DFT results

When NbW in P4/nmm is calculated with PET-OMAD-S (machine-learned potential), the min. optical phonon freq. at Γ (imag. as negative) is 119.7 cm-1, the mean linear expansion coefficient α at 300 K is 5.978 ppm/°C, the Grüneisen constant γ at 300 K is 1.590, the CP(T = 300 K) is 47.74 J/(mol K) and the absolute entropy at 298.15 K is 66.24 J/(mol K).
We ran DFT (r2SCAN) on Ga2MgN4Sn in I-42m and found that its min. optical phonon freq. at Γ (imag. as negative) is 175.0 cm-1, its mean linear expansion coefficient α at 300 K is 3.807 ppm/°C, its Grüneisen constant γ at 300 K is 0.792, its CP(T = 300 K) is 143.52 J/(mol K) and its absolute entropy at 298.15 K is 133.28 J/(mol K).
When CrNb2Ru in Fm-3m is calculated with DFT (PBEsol), the min. optical phonon freq. at Γ (imag. as negative) is 208.9 cm-1, the mean linear expansion coefficient α at 300 K is 5.869 ppm/°C, the Grüneisen constant γ at 300 K is 1.662, the CP(T = 300 K) is 94.32 J/(mol K) and the absolute entropy at 298.15 K is 113.08 J/(mol K).
When V3W5 in Im-3m is calculated with PET-OMAD-S (machine-learned potential), the min. optical phonon freq. at Γ (imag. as negative) is 144.2 cm-1, the mean linear expansion coefficient α at 300 K is 5.689 ppm/°C, the Grüneisen constant γ at 300 K is 1.637, the CP(T = 300 K) is 186.72 J/(mol K) and the absolute entropy at 298.15 K is 240.56 J/(mol K).
We ran DFT (r2SCAN) on AgPt in P4/nmm and found that its min. optical phonon freq. at Γ (imag. as negative) is 75.29 cm-1, its mean linear expansion coefficient α at 300 K is 13.01 ppm/°C, its Grüneisen constant γ at 300 K is 2.582, its CP(T = 300 K) is 50.94 J/(mol K) and its absolute entropy at 298.15 K is 83.24 J/(mol K).
We ran PET-OMAD-S (machine-learned potential) on TeO3 in R-3c (at 4 GPa) and found that its min. optical phonon freq. at Γ (imag. as negative) is 168.6 cm-1, its mean linear expansion coefficient α at 300 K is 7.700 ppm/°C, its in-plane (⊥ c) coefficient of linear thermal expansion at 300 K is 8.038 ppm/°C, its linear expansion coefficient α∥c at 300 K is 7.025 ppm/°C, its Grüneisen constant γ at 300 K is 0.952 and its CP(T = 300 K) is 73.88 J/(mol K).
When BTi in Pnma is calculated with DFT (r2SCAN), the min. optical phonon freq. at Γ (imag. as negative) is 253.3 cm-1, the mean linear expansion coefficient α at 300 K is 5.781 ppm/°C, the Grüneisen constant γ at 300 K is 1.327, the CP(T = 300 K) is 36.08 J/(mol K) and the absolute entropy at 298.15 K is 27.48 J/(mol K). Measurements on it find a linear thermal expansion coefficient of 8.6 10⁻⁶/K and a standard entropy of 24.24 J/(mol K) (298 K).
When AlNbO4 in P2/c is calculated with DFT (r2SCAN), the min. optical phonon freq. at Γ (imag. as negative) is 156.6 cm-1, the mean linear expansion coefficient α at 300 K is 4.337 ppm/°C, the Grüneisen constant γ at 300 K is 0.962, the CP(T = 300 K) is 104.70 J/(mol K) and the absolute entropy at 298.15 K is 83.04 J/(mol K). In experiments on AlNbO4 (C2/m), the heat capacity is 98.88 J/(mol K) (polycrystal, 273 K, DSC).
We ran DFT (PBEsol) on GeMoSi in I4mm and found that its min. optical phonon freq. at Γ (imag. as negative) is 202.1 cm-1, its mean linear expansion coefficient α at 300 K is 7.849 ppm/°C, its in-plane (⊥ c) coefficient of linear thermal expansion at 300 K is 6.931 ppm/°C, its linear expansion coefficient α∥c at 300 K is 9.684 ppm/°C, its Grüneisen constant γ at 300 K is 1.763 and its CP(T = 300 K) is 67.92 J/(mol K).
When In3AlAs4 in I-42m is calculated with DFT (PBEsol), the min. optical phonon freq. at Γ (imag. as negative) is 54.81 cm-1, the mean linear expansion coefficient α at 300 K is 4.340 ppm/°C, the Grüneisen constant γ at 300 K is 0.534, the CP(T = 300 K) is 187.44 J/(mol K) and the absolute entropy at 298.15 K is 291.68 J/(mol K).
When Ba2FN in R-3m is calculated with DFT (r2SCAN), the min. optical phonon freq. at Γ (imag. as negative) is 58.32 cm-1, the mean linear expansion coefficient α at 300 K is 19.53 ppm/°C, the Grüneisen constant γ at 300 K is 1.782, the CP(T = 300 K) is 97.72 J/(mol K) and the absolute entropy at 298.15 K is 155.32 J/(mol K).
We ran PET-OMAD-S (machine-learned potential) on marcasite FeS2 in Pnnm and found that its min. optical phonon freq. at Γ (imag. as negative) is 199.2 cm-1, its mean linear expansion coefficient α at 300 K is 7.475 ppm/°C, its Grüneisen constant γ at 300 K is 1.397, its CP(T = 300 K) is 61.80 J/(mol K) and its absolute entropy at 298.15 K is 52.86 J/(mol K). Experiment gives FeS2 (Pnnm) a heat capacity of 62.43 J/(mol K) (marcasite, 298 K) and a standard entropy of 53.9 J/(mol K) (marcasite, 298 K). Experiment gives FeS2 (Pa-3) a linear thermal expansion coefficient of 9.25 10⁻⁶/K (283 to 338 K, precision X-ray powder diffraction) and a Grüneisen parameter of 1.47 (298 K, from measured expansion, compressibility, heat capacity).
When alpha-B in R-3m (at 2.5 GPa) is calculated with DFT (r2SCAN), the min. optical phonon freq. at Γ (imag. as negative) is 492.0 cm-1, the mean linear expansion coefficient α at 300 K is 3.304 ppm/°C, the in-plane (⊥ c) coefficient of linear thermal expansion at 300 K is 3.566 ppm/°C, the linear expansion coefficient α∥c at 300 K is 2.779 ppm/°C, the Grüneisen constant γ at 300 K is 0.899 and the CP(T = 300 K) is 10.67 J/(mol K). In the lab, B (phase not stated) at ambient pressure shows a linear thermal expansion coefficient of 5 10⁻⁶/K (273 to 373 K) and a heat capacity of 11.4 J/(mol K) (273 to 373 K, mean over 0 to 100 C). In the lab, B (β, R-3m) at ambient pressure shows a linear thermal expansion coefficient of 5 10⁻⁶/K (273 to 373 K). In the lab, B (β, rhombohedral, R-3m) at ambient pressure shows a Grüneisen parameter of 1 (high-temperature value, thermal expansion).
We ran DFT (PBEsol) on Mg5Sb4Sr in P-3m1 and found that its min. optical phonon freq. at Γ (imag. as negative) is 45.22 cm-1, its mean linear expansion coefficient α at 300 K is 16.18 ppm/°C, its Grüneisen constant γ at 300 K is 1.465, its CP(T = 300 K) is 242.2 J/(mol K) and its absolute entropy at 298.15 K is 382.0 J/(mol K).
We ran DFT (r2SCAN) on Al3Pt5 in Cmmm and found that its min. optical phonon freq. at Γ (imag. as negative) is 42.35 cm-1, its mean linear expansion coefficient α at 300 K is 10.59 ppm/°C, its Grüneisen constant γ at 300 K is 2.671, its CP(T = 300 K) is 192.88 J/(mol K) and its absolute entropy at 298.15 K is 282.80 J/(mol K).
When Ru2SiTi in Fm-3m is calculated with DFT (PBEsol), the min. optical phonon freq. at Γ (imag. as negative) is 261.2 cm-1, the mean linear expansion coefficient α at 300 K is 6.492 ppm/°C, the Grüneisen constant γ at 300 K is 1.859, the CP(T = 300 K) is 89.52 J/(mol K) and the absolute entropy at 298.15 K is 94.04 J/(mol K).
We ran DFT (r2SCAN) on scheelite-type YVO4 in I41/a and found that its min. optical phonon freq. at Γ (imag. as negative) is 153.4 cm-1, its mean linear expansion coefficient α at 300 K is 6.311 ppm/°C, its Grüneisen constant γ at 300 K is 1.132, its CP(T = 300 K) is 111.00 J/(mol K) and its absolute entropy at 298.15 K is 106.56 J/(mol K). In experiments on YVO4 (I41/amd), the linear thermal expansion coefficient is 7.3 10⁻⁶/K and the heat capacity is 104 J/(mol K) (single crystal, 300 K).
When Ba2O6TaTi in Fm-3m is calculated with PET-OMAD-S (machine-learned potential), the min. optical phonon freq. at Γ (imag. as negative) is 120.2 cm-1, the mean linear expansion coefficient α at 300 K is 8.182 ppm/°C, the Grüneisen constant γ at 300 K is 1.603, the CP(T = 300 K) is 206.3 J/(mol K) and the absolute entropy at 298.15 K is 218.4 J/(mol K).
When AsLa2Se in P4/mmm is calculated with DFT (r2SCAN), the min. optical phonon freq. at Γ (imag. as negative) is 80.08 cm-1, the mean linear expansion coefficient α at 300 K is 9.363 ppm/°C, the in-plane (⊥ c) coefficient of linear thermal expansion at 300 K is 9.378 ppm/°C, the linear expansion coefficient α∥c at 300 K is 9.334 ppm/°C, the Grüneisen constant γ at 300 K is 1.465 and the CP(T = 300 K) is 98.92 J/(mol K).
We ran DFT (PBEsol) on As2SrZn2 in P-3m1 and found that its min. optical phonon freq. at Γ (imag. as negative) is 57.91 cm-1, its mean linear expansion coefficient α at 300 K is 13.99 ppm/°C, its in-plane (⊥ c) coefficient of linear thermal expansion at 300 K is 12.23 ppm/°C, its linear expansion coefficient α∥c at 300 K is 17.52 ppm/°C, its Grüneisen constant γ at 300 K is 1.410 and its CP(T = 300 K) is 121.85 J/(mol K).
We ran DFT (PBEsol) on TaIrSi in F-43m and found that its min. optical phonon freq. at Γ (imag. as negative) is 201.6 cm-1, its mean linear expansion coefficient α at 300 K is 4.796 ppm/°C, its Grüneisen constant γ at 300 K is 1.493, its CP(T = 300 K) is 68.55 J/(mol K), its absolute entropy at 298.15 K is 85.26 J/(mol K) and its orientationally averaged electronic relative permittivity εr,∞ is 17.71.
We ran DFT (r2SCAN) on alpha-AsRh2 and found that its min. optical phonon freq. at Γ (imag. as negative) is 220.8 cm-1, its mean linear expansion coefficient α at 300 K is 8.165 ppm/°C, its Grüneisen constant γ at 300 K is 2.028, its CP(T = 300 K) is 71.55 J/(mol K) and its absolute entropy at 298.15 K is 92.01 J/(mol K).
When H2HfTe in R3m is calculated with DFT (r2SCAN), the min. optical phonon freq. at Γ (imag. as negative) is 136.5 cm-1, the mean linear expansion coefficient α at 300 K is 9.657 ppm/°C, the in-plane (⊥ c) coefficient of linear thermal expansion at 300 K is 11.12 ppm/°C, the linear expansion coefficient α∥c at 300 K is 6.731 ppm/°C, the Grüneisen constant γ at 300 K is 1.525 and the CP(T = 300 K) is 61.72 J/(mol K).
We ran DFT (r2SCAN) on N2TiW in Pmm2 and found that its min. optical phonon freq. at Γ (imag. as negative) is 244.4 cm-1, its mean linear expansion coefficient α at 300 K is 4.441 ppm/°C, its Grüneisen constant γ at 300 K is 1.559, its CP(T = 300 K) is 70.96 J/(mol K) and its absolute entropy at 298.15 K is 56.08 J/(mol K).
When famatinite-type In0.75Ga0.25As in I-42m is calculated with PET-OMAD-S (machine-learned potential), the min. optical phonon freq. at Γ (imag. as negative) is 50.55 cm-1, the mean linear expansion coefficient α at 300 K is 5.702 ppm/°C, the Grüneisen constant γ at 300 K is 0.642, the CP(T = 300 K) is 47.58 J/(mol K) and the absolute entropy at 298.15 K is 76.96 J/(mol K).
We ran PET-OMAD-S (machine-learned potential) on AlGa2InP4 in I-4 and found that its min. optical phonon freq. at Γ (imag. as negative) is 83.68 cm-1, its mean linear expansion coefficient α at 300 K is 4.097 ppm/°C, its Grüneisen constant γ at 300 K is 0.549, its CP(T = 300 K) is 175.28 J/(mol K) and its absolute entropy at 298.15 K is 217.92 J/(mol K).
We ran DFT (PBEsol) on Hf2RhRu in Fm-3m and found that its min. optical phonon freq. at Γ (imag. as negative) is 149.2 cm-1, its mean linear expansion coefficient α at 300 K is 7.965 ppm/°C, its Grüneisen constant γ at 300 K is 1.995, its CP(T = 300 K) is 99.76 J/(mol K) and its absolute entropy at 298.15 K is 154.32 J/(mol K).
We ran DFT (PBEsol) on Nb3Ru in Fm-3m and found that its min. optical phonon freq. at Γ (imag. as negative) is 198.9 cm-1, its mean linear expansion coefficient α at 300 K is 6.150 ppm/°C, its Grüneisen constant γ at 300 K is 1.714, its CP(T = 300 K) is 95.60 J/(mol K) and its absolute entropy at 298.15 K is 119.24 J/(mol K).
When cubic TiS2 in Fd-3m is calculated with DFT (PBEsol), the min. optical phonon freq. at Γ (imag. as negative) is 77.54 cm-1, the mean linear expansion coefficient α at 300 K is 14.91 ppm/°C, the Grüneisen constant γ at 300 K is 1.213, the CP(T = 300 K) is 67.74 J/(mol K) and the absolute entropy at 298.15 K is 76.83 J/(mol K). As measured, TiS2 (C6 (CdI2 type), P-3m1) has a linear thermal expansion coefficient of 19.4 10⁻⁶/K (along c, 298 K, near-stoichiometric, slightly Ti-rich). As measured, TiS2 (P-3m1) has a standard entropy of 18.73 cal/(mol K) (298.16 K, includes 1.38 cal/mol/K extrapolated below 54 K, low-temperature calorimetry). As measured, TiS2 (α, P-3m1) has a heat capacity of 16.231 cal/(mol K) (298 K).
When ordered Ge0.5Sn0.5 in Pmma is calculated with DFT (PBEsol), the min. optical phonon freq. at Γ (imag. as negative) is 45.79 cm-1, the mean linear expansion coefficient α at 300 K is 6.511 ppm/°C, the Grüneisen constant γ at 300 K is 0.727, the CP(T = 300 K) is 23.95 J/(mol K) and the absolute entropy at 298.15 K is 38.80 J/(mol K).
When AgS2Sc in P3m1 is calculated with PET-OMAD-S (machine-learned potential), the min. optical phonon freq. at Γ (imag. as negative) is 64.59 cm-1, the mean linear expansion coefficient α at 300 K is 9.574 ppm/°C, the in-plane (⊥ c) coefficient of linear thermal expansion at 300 K is -8.775 ppm/°C, the linear expansion coefficient α∥c at 300 K is 46.27 ppm/°C, the Grüneisen constant γ at 300 K is 1.134 and the absolute entropy at 298.15 K is 140.40 J/(mol K).
We ran DFT (PBEsol) on cubic double perovskite Ba2O6WZn and found that its min. optical phonon freq. at Γ (imag. as negative) is 102.1 cm-1, its mean linear expansion coefficient α at 300 K is 10.78 ppm/°C, its Grüneisen constant γ at 300 K is 1.803, its CP(T = 300 K) is 208.4 J/(mol K) and its absolute entropy at 298.15 K is 247.5 J/(mol K).